{"formula": "beta-MgMoO4", "sg": "C2/m, #12", "case": "Mo on the Mg site, most favourable growth environment for this defect, position 4i, (x, y, z) = (0.2, 0, 0.36)", "xc": "r²SCAN with HSE06 band edges", "formation energy with Fermi level at valence band top (charge +3) [eV]": -5.58, "formation energy with Fermi level at valence band top (charge +2) [eV]": -4.34, "formation energy with Fermi level at valence band top (charge +1) [eV]": -2.12, "formation energy with Fermi level at valence band top (charge 0) [eV]": 2.08, "formation energy with Fermi level at valence band top (charge -1) [eV]": 6.85}
{"formula": "Cmcm La3TaO7(110)/R-3m KTbS2(0001)", "xc": "r²SCAN+rVV10", "work of separation [J/m²]": 1.71, "shortest distance across [Å]": 2.56, "interface dipole [eV]": 2.55}
{"formula": "ZrSnSeS3", "sg": "Pmn21", "xc": "r²SCAN+rVV10", "electrons per atom (filled shells, S 3p)": 4.6, "band centre from the valence band top (filled shells, S 3p) [eV]": -2.20}
{"formula": "Cs2F12NiPd3", "sg": "C2/m, #12", "xc": "HSE06", "sizes of the largest moments within atomic spheres (Ni) [μB]": 1.74, "sizes of the largest moments within atomic spheres (Pd) [μB]": 1.42}
{"formula": "Fe2O4Sr", "sg": "Imma, #74", "xc": "HSE06", "density [g/cm³]": 4.916, "lattice constant a [Å]": 6.286, "lattice constant b [Å]": 6.371, "mean distance from the Sr site to its 6 nearest neighbours [Å]": 2.371}
{"formula": "rhombohedral BaO3Ti", "xc": "PET-OMat-S (machine-learned potential)", "volume [Å³/atom]": 13.6, "experiment": "volume 12.84 Å³/atom (diffraction)"}
{"formula": "Au3Li", "sg": "Pm-3m", "case": "on the lattice of Au3Cu", "xc": "MACE-MPA-0 (machine-learned potential)", "remark": "without LO-TO splitting", "top optical phonon [cm-1]": 264}
{"formula": "Ge2Pt2U", "sg": "P4/nmm, #129", "xc": "r²SCAN", "states at the Fermi level [per eV per atom]": 0.45}
{"formula": "AgAu7", "sg": "Fm-3m, #225", "xc": "r²SCAN", "remark": "metallic, and in good metals electrons carry most of the heat", "bulk over shear modulus": 6.91, "longitudinal sound speed [km/s]": 3.16, "transverse sound speed [km/s]": 1.10, "mean sound speed [km/s]": 1.25, "Debye temperature [K]": 143, "minimum lattice thermal conductivity [W/(m K)]": 0.44}
{"formula": "MgPdCd2", "sg": "I4/mmm", "xc": "r²SCAN", "volume [Å³/atom]": 18.0}
{"formula": "CsCdBr3", "sg": "P63/mmc", "xc": "HSE06", "calculated least direct gap [eV]": 4.12, "calculated band gap with spin-orbit coupling [eV]": 3.98, "calculated least direct gap with spin-orbit coupling [eV]": 3.98, "experiment": "optical gap 4.1 eV (experimental value quoted from earlier work)"}
{"formula": "Cd2MnI6", "sg": "P-31m", "xc": "HSE06", "sizes of the largest moments within atomic spheres (Mn) [μB]": 4.63}
{"formula": "BeCd3S4", "sg": "Pmn21, #31", "xc": "the study of doping limits (r²SCAN+rVV10, against HSE06's band edges)", "p-type doping limit above the valence-band top [eV]": -0.19, "n-type doping limit below the conduction-band bottom [eV]": -0.23}
{"formula": "Cu2(dobdc) (C8H2Cu2O6)", "xc": "r²SCAN+rVV10", "mean Bader charge (Cu) [e]": 1.22, "mean Bader charge (H) [e]": 0.10, "mean Bader charge (C) [e]": 0.57, "mean Bader charge (O) [e]": -1.20}
{"formula": "GdAu2(SO4)4", "sg": "C2/m", "xc": "r²SCAN", "quadrupole coupling size (S) [MHz]": 4.64, "highest NQR line (S) [MHz]": 2.38}
{"formula": "monoclinic Cu2S3Si", "xc": "r²SCAN", "thermal expansion at 300 K (a) [ppm/K]": 9.7, "thermal expansion at 300 K (b) [ppm/K]": 12.9, "thermal expansion at 300 K (c) [ppm/K]": 7.6}
{"formula": "gamma0-Li2O4SiZn", "xc": "r²SCAN+SOC", "valence spin splitting [meV]": 0.00, "valence spin splitting coefficient α [eV Å]": 0.00, "conduction spin splitting [meV]": 0.00, "conduction spin splitting coefficient α [eV Å]": 0.00}
{"formula": "CaO5Te2", "sg": "P21/c, #14", "xc": "HSE06+D3", "lattice constant a [Å]": 9.313, "lattice constant b [Å]": 5.606, "lattice constant c [Å]": 10.944, "cell angle β [degrees]": 115.24}
{"formula": "AgAlI4", "sg": "I-4, #82", "xc": "r²SCAN+rVV10", "energy above hull [meV/atom]": 0.0, "cohesive energy [eV/atom]": 2.73, "density [g/cm³]": 4.63, "formation energy with spin-orbit coupling [eV/atom]": -0.596}
{"formula": "(001) Ti8Zn surface", "sg": "I4/mmm, #139", "case": "7.8 Å thick", "xc": "WC", "work function [eV]": 3.05}
{"formula": "BiBrSe", "sg": "P3m1, #156", "case": "2D slab, 4-layer stack", "xc": "HSE06+D3", "mean distance to the nearest neighbour [Å]": 2.905, "height between the outermost atoms [Å]": 23.13, "mean spacing of the layers [Å]": 6.569}
{"formula": "BiLaPd", "sg": "F-43m, #216", "case": "N substituting for Bi, growth conditions most conducive to defect formation", "xc": "r²SCAN+rVV10 with HSE06 band edges", "formation energy with Fermi level in mid gap [eV]": 3.23}
{"formula": "Al3As4Ga", "sg": "P-43m, #215", "case": "XPS Al 2p signal, reference: aluminium, in space group 225", "xc": "r²SCAN", "binding energy from the valence band top [eV]": 72.70, "binding energy shift [eV]": 0.00, "initial state part of the shift [eV]": -0.63, "screening part of the shift [eV]": 0.62}
{"formula": "hexagonal NV2", "case": "isolated Nb impurity", "xc": "r²SCAN", "heat of solution of Nb [eV]": -0.04, "heat of solution of Nb at saturation [eV]": 0.47, "change of volume by one atom of Nb [Å³]": 5.1}
{"formula": "AgCuGaInTe4", "sg": "I-4, #82", "case": "Mg substituting for Ga, growth conditions most conducive to defect formation", "xc": "r²SCAN+rVV10 with HSE06 band edges", "formation energy with Fermi level in mid gap [eV]": 0.18}
{"formula": "BiNi2Te", "sg": "P-6m2, #187", "xc": "RPBE", "remark": "on (0001)", "double layer's capacitance in RPBE [μF/cm²]": 15.6, "potential of zero charge in RPBE [V]": -0.66}
{"formula": "Sr11Os4O24", "sg": "I41/a", "xc": "r²SCAN", "mean Bader basin volume (Sr) [Å³]": 16.1, "mean Bader basin volume (Os) [Å³]": 9.6, "mean Bader basin volume (O) [Å³]": 13.8}
{"formula": "N2WZn", "sg": "P63mc, #186", "case": "temperature: 300", "xc": "Boltzmann equation in the hybrid HSE06", "mean lattice thermal conductivity at 300 K by the Boltzmann equation in HSE06 [W/(m K)]": 29.58, "lattice thermal conductivity in its worst direction at 300 K by the Boltzmann equation in HSE06 [W/(m K)]": 14.45, "ratio of the best direction's lattice thermal conductivity to the worst's at 300 K by the Boltzmann equation in HSE06": 2.57, "mean width of the phonons, as a share of their frequency, at 300 K by the Boltzmann equation in HSE06 [%]": 1.01, "share of the lattice thermal conductivity that is tunnelling between modes at 300 K by the Boltzmann equation in HSE06 [%]": 0.39}
{"formula": "Si2ON2", "sg": "Cmc21", "case": "Re on Si's site", "xc": "r²SCAN with HSE06 band edges", "unpaired electrons (charge +2)": 1, "unpaired electrons (charge +1)": 2, "unpaired electrons (charge 0)": 1, "unpaired electrons (charge -1)": 0.00, "unpaired electrons (charge -2)": 1, "unpaired electrons (charge -3)": 0.00}
{"formula": "Cl5FFr2V", "sg": "I4mm, #107", "xc": "r²SCAN+U+rVV10", "net moment [μB/atom]": 0.00}
{"formula": "spinel Al2S4Zn", "case": "S vacancy defect", "xc": "HSE06", "remark": "further charges may be stable", "transition level above valence band (+2/0) [eV]": 2.13, "transition level below conduction band (+2/0) [eV]": 1.30}
{"formula": "Al3Hf3Zn", "sg": "C2/m, #12", "xc": "r²SCAN", "colour CIELAB (L*)": 76, "colour CIELAB (a*)": 0.00, "colour CIELAB (b*)": 3, "colour CIELAB (C*)": 3}